First-principles data

- Lu2NCl3 [C2/c]: DFT (PBE) magnetization M 0.00 μB/atom
- CsPbBr2Cl [P4/mmm]: DFT (PBE) cell volume per atom 41.5 Å³ per atom
- boron nitride [P-6m2]: rev-vdW-DF2 cell volume per atom 8.9 Å³ per atom [experiment: BN (F-43m): volume 5.91 Å³/atom (diffraction)]
- NbTaC2 [P4/nmm]: DFT (LDA) electronic density of states near the Fermi level (within about 0.2 eV) 0.342 states/eV per atom
- WMo2Te6 [Cm]: a calculation of effective masses (r²SCAN on HSE06+D3's structure, without spin-orbit coupling) lowest hole effective mass in any crystal direction 1.17 m0, largest principal effective mass of holes 4.24 m0, splitting between the top two valence bands at the VBM 0.25 eV, smallest vertical gap to the next band up among states near the conduction band edge 0.28 eV, minimum splitting between the top two valence bands near the VBM 0.16 eV
- CuSi2P3 [Cc]: HSE06+D3 magnetization M 0.00 μB/atom
- Hf2TiC3 [P-3m1]: DFT (r2SCAN) minimum optical phonon frequency ω_min at the Γ point (imaginary modes negative) 120.5 cm-1
- PbCoF6 [C2/m]: r²SCAN+U ΔEf -2.20 eV per atom
- NpP2 [I4mm]: DFT (r2SCAN) ΔEf -0.99 eV per atom
- rhombohedral antimony, under biaxial strain of +2% in the (0001) plane: vdW-DF-cx elastic strain energy 6.316 meV/atom, average in-plane stress (tensile positive) 1.851 GPa
- hexagonal lithium peroxide, pressure: 1.5 GPa: DFT (PBEsol) minimum optical phonon frequency ω_min at the Γ point (imaginary modes negative) 136.4 cm-1, average κL at 300 K 6.835 W/m·K, phonon thermal conductivity perpendicular to the c-axis at 300 K 7.495 W/m·K, phonon thermal conductivity along the c-axis at 300 K 5.513 W/m·K, average κL at 300 K (isotopically pure) 6.901 W/m·K
- NaRh2H7 [Cmmm], double counting: fixed, kelvin: 600: PBEsol+DMFT at 600 K with a fixed double counting spectral weight on magnetic ions normalised to the total at the poorer edge of the DMFT energy gap, assigned 0 if there is no gap or a broad band sets it 0.0 %
- VZrCSi [P4/mmm]: DFT (PBEsol) electronic density of states near the Fermi level (within about 0.2 eV) 0.582 states/eV per atom, Fermi-surface average of vF 3.185 10⁵ m/s, G_VRH 89.09 GPa, Young's modulus E in the Hill approximation 227.8 GPa, elastic tensor component C11 337.5 GPa, elastic tensor component C12 192.9 GPa
- CaMg2As2 [P-3m1]: DFT (PBE) hole conductivity effective mass (directional harmonic mean) 0.235 m0
- yttrium fluoroselenide [R-3m]: DFT (r2SCAN) cell volume per atom 21.9 Å³ per atom [experiment: YSeF (Pnma): volume 21.28 Å³/atom (diffraction)]
- GdFe4Ga2Al6 [Immm]: DFT (PBE) cell volume per atom 14.7 Å³ per atom
- LiCu3Se3 [P21/m]: r²SCAN+rVV10 calculated band gap 0.00 eV
- TaWMo2 [Fm-3m]: DFT (PBEsol) elastic tensor component C44 105.9 GPa, direction-averaged Drude plasma frequency 7.611 eV, ⟨ρλ⟩ (orientational average) 7.322 10⁻¹⁶ Ω m², Poisson's ratio νH in the Hill approximation 0.304, aggregate compressional wave velocity VP 5.508 km/s, transverse sound velocity vt of the polycrystalline aggregate 2.922 km/s
- Pt2In3Al [I-42d], wavelength: 633, thickness: 10: DFT (PBEsol) CIE 1976 colour parameter b* 25, chroma C* 28, α_sol (flat surface) 25 %, T_vis (daylight, 10 nm thick film) 55 %, width of the photon-energy range with indefinite permittivity 0.00 eV, reflectance contrast between polarisations at 633 nm 0 points
- Bi3SbTe6 [Pm], nanosheet, 2-layer slab: SevenNet-0+D3(BJ) (machine-learned potential) cleavage energy 0.43 J m-2
- FeC2N2Te2 [C2/m], nanosheet, 1-layer: DFT (LDA) cleavage energy 0.17 J m-2
- AlBNP [R3m]: DFT (PBEsol) G_VRH 116.4 GPa, Young's modulus E in the Hill approximation 284.7 GPa, elastic tensor component C11 373.4 GPa, elastic tensor component C12 79.76 GPa, elastic tensor component C13 60.21 GPa
- Rh2MnSb [I4/mmm]: DFT (r2SCAN) largest atomic magnetic moment 3.97 Bohr magnetons, magnetic polarization J 0.85 T, magnitude of the spin polarisation of the Fermi-level density of states 5 %
- KNa2Sb [Fm-3m]: hybrid DFT (HSE06) calculated band gap 1.50 eV [experiment: band gap 1.0 eV]
- Ga-doped Si (10^20.3 cm⁻³) grown at 850 °C: r²SCAN log10 p (cm^-3) 20.30, acceptor level measured from the valence-band edge 0.0398 eV, μ − μ_sat 0.145 eV
- rutile-type manganese(II) fluoride: r²SCAN+U magnetization M 0.00 μB/atom
- AgRhF4 [P-421m]: hybrid DFT (HSE06) calculated lowest direct bandgap 2.92 eV
- BaZn2GeAs [I4mm]: r²SCAN+rVV10 calculated density 6.10 g cm⁻³, formation energy ΔEcp relative to the most competing phases 99 meV/atom, cohesion energy 3.10 eV per atom, density of states at the Fermi level 0.28 per eV per atom
- Bi7Ta3O18 [C2/m]: DFT (r2SCAN) ΔEf -2.02 eV per atom
- sodium fluoroborate [I-42m]: an optimally tuned hybrid (PBE-based) calculated difference between the minimum direct gap and the fundamental gap with the optimally tuned hybrid functional 0.54 eV, tuned SR EXX fraction 50.1 %, Wannier function spread (tuning orbital) 1.15 Å²
- Ni3MnFe2O8 [R-3m]: r²SCAN+U ΔEf -1.56 eV per atom
- (111) iridium surface, 4.5-Å-thick slab: DFT (PBE) surface energy per unit area 2.29 J m-2